{"formula": "C₁₃H₁₈N₂O₆", "sg": "#2", "xc": "r2SCAN+rVV10 shifted to the HSE06 gap", "onset of direct absorption at 1 per μm [eV]": 4.06, "computed onset above band gap [eV]": 0.01, "onset of direct absorption at 10 per μm [eV]": 4.12, "direct absorption at 589 nm [per μm]": 0.00, "efficiency of an ideal solar cell 0.5 μm thick by direct absorption [%]": 0.0}
{"formula": "Mg₂RhCu₃", "sg": "#166", "xc": "r²SCAN", "magnetic moment [μB/atom]": 0.00}
{"formula": "Ba₆NiAg₃", "sg": "#14", "xc": "r²SCAN", "mean Bader charge (Ba) [e]": 0.98, "mean Bader charge (Ni) [e]": -1.56, "mean Bader charge (Ag) [e]": -1.43}
{"formula": "La11Zn4In9", "sg": "Cmmm", "xc": "r²SCAN", "electrons per atom (filled shells, La 5d)": 2.3, "band centre from the Fermi level (filled shells, La 5d) [eV]": -1.74, "electrons per atom (filled shells, La 4f)": 0.1, "band centre from the Fermi level (filled shells, La 4f) [eV]": -1.06, "electrons per atom (filled shells, Zn 3d)": 9.9, "band centre from the Fermi level (filled shells, Zn 3d) [eV]": -7.43}
{"formula": "NaPb2ScCl8", "sg": "P2/m", "xc": "HSE06", "computed least direct gap [eV]": 4.26, "computed band gap with spin-orbit coupling [eV]": 3.82, "computed least direct gap with spin-orbit coupling [eV]": 3.82}
{"formula": "(101̄7) BiSb₃Te₆ surface", "sg": "#160", "xc": "r2SCAN+rVV10", "surface energy [J/m2]": 0.41}
{"formula": "TiSi₂ on a Si(111) substrate, with segregated Be", "xc": "r2SCAN with HSE06 band edges", "remark": "this method failed its lab check", "electron barrier [eV]": 0.60, "hole barrier [eV]": 0.52}
{"formula": "BaTi5O11", "sg": "P21/c", "case": "interstitial Ba", "xc": "r2SCAN with HSE06 band edges", "zero phonon line (hole capture at charge +1) [eV]": 3.77, "relaxation energy (hole capture at charge +1) [eV]": 0.75, "mean phonon energy (hole capture at charge +1) [meV]": 79, "lower bound on the Huang Rhys factor (hole capture at charge +1)": 9.5, "classical barrier to nonradiative capture (hole capture at charge +1) [eV]": 3.02, "emission peak if radiative (hole capture at charge +1) [eV]": 3.01}
{"formula": "Sr3SnS4", "sg": "I4/mmm", "case": "(100) surface, ending in Sr3SnS4 over Sr3SnS4", "xc": "r2SCAN+rVV10", "surface energy [J/m2]": 0.49}
{"formula": "MgSnN₂", "sg": "#122", "case": "uniaxial strain ε = +1% along [100]", "experimental value": "unstrained MgSnN2 (alloy, Fm-3m): band gap 2.3 eV", "xc": "HSE06", "computed smallest direct gap [eV]": 2.165}
{"formula": "MoNi₂Rh", "sg": "#62", "xc": "r²SCAN", "field gradient Vzz (Mo) [×10²¹ V/m²]": 2.79, "field gradient's asymmetry (Mo)": 0.05, "quadrupole coupling size (Mo) [MHz]": 1.48, "highest NQR line (Mo) [MHz]": 0.445, "field gradient Vzz (Rh) [×10²¹ V/m²]": 1.90, "field gradient's asymmetry (Rh)": 0.96}
{"formula": "ordered CdPb₂I₅.₅Br₀.₅", "sg": "#6", "xc": "LDA", "remark": "doubtful: it includes the strain energy of another functional's geometry", "formation energy [eV/atom]": -0.89}
{"formula": "Mg₆Pd₅Sn", "sg": "#71", "xc": "r²SCAN", "elastic constant (C44) [GPa]": 59.4, "elastic constant (C55) [GPa]": 16.1, "elastic constant (C66) [GPa]": 60.4}
{"formula": "tetragonal Hf₅Te₄(110)/hexagonal LiNbO₂(0001) contact", "xc": "r2SCAN+rVV10 with HSE06 band edges", "remark": "this method failed a lab check: a barrier's change between two metals on one substrate", "electron barrier [eV]": 2.17, "hole barrier [eV]": 0.19}
{"formula": "Fr2ZrBr6", "sg": "Fm-3m", "xc": "r2SCAN + SOC", "valence spin splitting [meV]": 0.00, "valence spin splitting coefficient α [eV Å]": 0.00, "conduction spin splitting [meV]": 0.00, "conduction spin splitting coefficient α [eV Å]": 0.00}
{"formula": "NdBCS", "sg": "#64", "xc": "r²SCAN", "density [g/cm³]": 5.54, "energy above competing phases [meV/atom]": 26}
{"formula": "HfZrTiSe₅S", "sg": "#8", "xc": "r2SCAN+D3(BJ)", "remark": "doubtful: the cell and its end members may not have kept one structure", "energy of mixing from HfZrTiS6 and HfZrTiSe6 in the Cm structure [meV/atom]": 5.197}
{"formula": "MnNi4Au", "sg": "F-43m", "xc": "r²SCAN", "interband ε2 (0.5 eV)": 97, "interband ε2 (0.75 eV)": 34, "interband ε2 (1 eV)": 29, "interband ε2 (1.25 eV)": 31, "interband ε2 (1.5 eV)": 27, "interband ε2 (2 eV)": 19}
{"formula": "GaSbP (P content 51.1%)", "sg": "#216", "case": "configurationally random alloy", "xc": "HSE06", "gaps to the conduction edge at other points (L) [eV]": 1.46, "gaps to the conduction edge at other points (near k = (0.85, 0, 0)) [eV]": 1.59, "gaps to the conduction edge at other points (near k = (0.35, 0.35, 0.35)) [eV]": 1.63}
{"formula": "ZrTaAg", "sg": "#129", "xc": "SG4", "volume [Å³/atom]": 18.7}
{"formula": "NaTlCuCl₆", "sg": "#5", "xc": "r2SCAN+U+rVV10", "field gradient Vzz (Cu) [×10²¹ V/m²]": -17.8, "field gradient's asymmetry (Cu)": 0.01, "quadrupole coupling size (Cu) [MHz]": 94.5, "highest NQR line (Cu) [MHz]": 47.2}
{"formula": "Rh2FeGa", "sg": "Fm-3m", "xc": "r²SCAN", "unscreened plasma energy of free electrons [eV]": 4.47, "lowest plasmon [eV]": 14.90, "sunlight absorbed by an opaque piece [%]": 46, "daylight through a 10 nm film [%]": 16, "mean interband ε2 from 800 to 2500 nm": 15}
{"formula": "K₂CaMgSb₂", "sg": "#115", "xc": "r2SCAN+rVV10", "electrons per atom (filled shells, K 3p)": 6.0, "band centre from the valence band top (filled shells, K 3p) [eV]": -14.24, "electrons per atom (filled shells, Sb 5s)": 1.8, "band centre from the valence band top (filled shells, Sb 5s) [eV]": -7.77, "electrons per atom (filled shells, Sb 5p)": 4.8, "band centre from the valence band top (filled shells, Sb 5p) [eV]": -0.78}
{"formula": "(010) Ga₂AlP₃ surface", "sg": "#9", "case": "11.6 Å thick", "xc": "vdW-DF-cx", "surface ionization energy [eV]": 5.51}
{"formula": "Ba₃Tm₄O₉", "sg": "#155", "xc": "r²SCAN", "remark": "without LO-TO splitting", "highest zone-center phonon [cm-1]": 692}
{"formula": "Mg₂InPN₄", "sg": "#31", "case": "Mg vacancy defect (v_Mg), Δμ from equilibrium with the host's decomposition products", "xc": "r2SCAN with HSE06 band edges", "formation energy with Fermi level in mid gap [eV]": 3.77}
{"formula": "La₂Mo₂O₇", "sg": "#88", "xc": "r2SCAN+U", "gap slope with pressure [meV/GPa]": -14.1, "computed gap slope with log volume [eV]": 2.57, "computed least direct gap slope with log volume [eV]": 1.44, "log moment slope with log volume": 0.18, "hydrostatic bulk modulus [GPa]": 183}
{"formula": "Cs2GeP2", "sg": "Ibam", "xc": "r2SCAN+rVV10", "electron effective mass [m_e]": 0.98}
{"formula": "BaNb₂O₆", "sg": "#20", "xc": "r²SCAN", "remark": "signs depend on the cell's orientation", "second-harmonic coefficient (d14) [pm/V]": 0.90}
{"formula": "Nb₅W", "sg": "#65", "xc": "r²SCAN", "lattice constant a [Å]": 4.630, "lattice constant b [Å]": 13.97, "lattice constant c [Å]": 3.265}
{"formula": "Cd4ZnS5", "sg": "R3m", "case": "Li on Zn's site", "xc": "r2SCAN with HSE06 band edges", "zero phonon line (electron capture at charge 0) [eV]": 1.84, "relaxation energy (electron capture at charge 0) [eV]": 0.69, "mean phonon energy (electron capture at charge 0) [meV]": 20, "lower bound on the Huang Rhys factor (electron capture at charge 0)": 33.9, "classical barrier to nonradiative capture (electron capture at charge 0) [eV]": 0.48, "emission peak if radiative (electron capture at charge 0) [eV]": 1.15}
{"formula": "Hf₂Rh₂In", "sg": "#127", "xc": "r²SCAN", "volume [Å³/atom]": 18.3}